Computed values

crystal & space group & case & measured & functional & result \\
\hline
monoclinic Ca$_2$MnTaO$_6$ & P2$_1$/m & absolute temperature 300 K & - & r2SCAN+U & intragranular κ$_{lat}$ along the a axis (grain size 100 nm) 3.4 W/(m K); lattice contribution to the thermal conductivity along b within one grain of size 100 nm 4.3 W/(m K); intragranular κ$_{lat}$ along the c axis (grain size 100 nm) 3.2 W/(m K) \\
Ba3MgIr2O9 & P63/mmc & (10-10) surface & - & r2SCAN & WF 3.00 eV \\
TlAg2GaF6 & R-3 & - & - & r2SCAN & zz component of the Tl electric-field-gradient tensor in its principal axis system 5.89 ×10²¹ V/m²; asymmetry parameter of the electric field gradient at Tl 0.00; zz component of the Ag electric-field-gradient tensor in its principal axis system 7.35 ×10²¹ V/m²; asymmetry parameter of the electric field gradient at Ag 0.00; zz component of the Ga electric-field-gradient tensor in its principal axis system 0.129 ×10²¹ V/m²; asymmetry parameter of the electric field gradient at Ga 0.00 \\
KRbIn2As2O & Cm & +2.25% shear strain between [010] and [100] & - & PET-MAD-S 1.6 (machine-learned potential) & E$_{strain}$ 0.809 meV per atom; stress in shear 0.428 GPa \\
W2Se3Te & P3m1 & +3% biaxial strain in the (0001) plane & - & GW (G₀W₀@PBEsol) & calculated minimum direct band gap 1.135 eV \\
Pb2Bi2Te4S & P-3m1 & - & - & r2SCAN+rVV10 & calculated smallest direct gap 0.79 eV; calculated band gap in the presence of spin-orbit coupling 0.09 eV \\
trigonal GaAl$_3$N$_2$P$_2$(11$\bar{2}$0) surface & P3m1 & 3.5 Å thick film & - & HISS & surface ionization potential 6.71 eV \\
Cd2Re2O7 & Fd-3m & - & - & vdW-DF-cx & formation energy from the elements -1.42 eV/atom \\
triclinic HfTi$_3$O$_8$ & P$\bar{1}$ & absolute temperature 600 K & - & r2SCAN & lattice thermal conductivity 2.6 W/(m K); k$_L$ (no isotope scattering) 2.6 W/(m K); phonon thermal conductivity κ$_{ph}$ in grains of size 100 nm 2.5 W/(m K); phonon thermal diffusivity 0.70 mm²/s; C$_V$ 3.71 MJ/(m³ K); specific-heat-weighted anharmonic phonon linewidth in percent of frequency 6.7 \\
indite (FeIn$_2$S$_4$) & - & - & - & r2SCAN & total magnetic moment per atom 0.00 μB/atom \\
orthorhombic SmCuTeS & Pbca & - & - & r2SCAN & stiffness matrix element C$_{11}$ 97.7 GPa; stiffness matrix element C$_{12}$ 53.1 GPa; stiffness matrix element C$_{13}$ 54.3 GPa; stiffness matrix element C$_{22}$ 104 GPa; stiffness matrix element C$_{23}$ 45.0 GPa; stiffness matrix element C$_{33}$ 139 GPa \\
orthorhombic ZnCo$_3$F$_8$ & C222 & absolute temperature 300 K & - & r2SCAN+U & cutoff frequency for 50% of the phonon heat transport in 100 nm grains 64 cm⁻¹; cutoff frequency for 90% of the phonon heat transport in 100 nm grains 176 cm⁻¹ \\
orthorhombic Sr$_2$GaGeTe$_5$ & Cmc2$_1$ & - & - & r2SCAN+rVV10 & intraband plasma frequency 1.98 eV; v$_F$,rms 3.56 ×10⁵ m/s; figure of merit ρ$_{0λ}$ 50.5 ×10⁻¹⁶ Ω m²; lowest plasma frequency ω$_p$ 0.46 eV; maximum plasma energy ħω_p 2.58 eV; ρλ product along the best axis 31.7 ×10⁻¹⁶ Ω m² \\
hexagonal Zr$_5$Pb$_3$Si & P6$_3$/mcm & - & - & r2SCAN & ρ 9.26 g/cc; signed distance to the hull of all other phases (positive above) -43 meV per atom; cohesive energy per atom 5.18 eV/atom; total DOS at the Fermi energy 0.59 per eV per atom \\
trigonal Rb$_2$LiCoH$_6$ & P$\bar{3}$m1 & - & - & r2SCAN & electron effective mass m$_n$* (density of states) 3.3 m_e; conduction-band effective DOS at 300 K 1.5e+20 per cm³; energy separation to the next conduction band 0.26 eV; density-of-states mass m$_d$* for holes 48 m_e; valence band effective density of states N$_v$ at 300 K 8.3e+21 per cm³; splitting of the top two valence bands 0.00 eV \\
BaSe3 & P-421m & - & volume 28.15 Å³/atom (diffraction) & r2SCAN & volume 29.0 A^3/atom \\